1. AgCs2Cl7 (I4/mmm, tetragonal), +1.6% uniaxial deformation along [001]: DFT-LDA volume 27 Å^3/atom
2. Ni6CoZr (P4/mmm, tetragonal): HISS volume 12 Å^3/atom
3. TcHgO4Cl (C2/m, monoclinic): r2SCAN+rVV10 volume 19 Å^3/atom
4. V3TaTi2C4 (P-3m1, trigonal): r2SCAN+rVV10 volume 12 Å^3/atom
5. Fr2TiF6 (P-3m1): r2SCAN+U volume 20 Å^3/atom
6. Sc4PS3 (Pm-3m, cubic): r2SCAN meta-GGA volume 18 Å^3/atom
7. D03 CoFe3 (Fm-3m, cubic): r2SCAN meta-GGA volume 11 Å^3/atom
8. LaNi2B2C (lanthanum nickel borocarbide) (I4/mmm, tetragonal): r2SCAN meta-GGA volume 12 Å^3/atom
9. chalcopyrite ZGP, -1% (001) biaxial strain: DFT (PBEsol) volume 19 Å^3/atom; vs measured: unstrained ZnGeP2 (I-42d): volume 20.05 Å³/atom (diffraction)
10. Ag3Cu (P63/mmc): EAM (force field) volume 16 Å^3/atom
11. MoTi2Ba3O9 (C2/m, monoclinic): r2SCAN+U volume 13 Å^3/atom
12. Ho2CuS2O14Te2 (P-1, triclinic): r2SCAN meta-GGA volume 13 Å^3/atom; vs measured: volume 13.33 Å³/atom (298 K, diffraction)
13. AlLaLi2O4 (I-42m, tetragonal): r2SCAN meta-GGA volume 11 Å^3/atom
14. V3BiPb3O12 (Cc, monoclinic): revPBE+D3 volume 17 Å^3/atom
15. In7P2As3Sb2 (R3m, rhombohedral), -1.5% uniaxial deformation along [1-100]: DFT (PBEsol) volume 29 Å^3/atom
16. Al4Cu2NiRh (Immm, orthorhombic): SevenNet-l3i5 (machine-learned potential) volume 13 Å^3/atom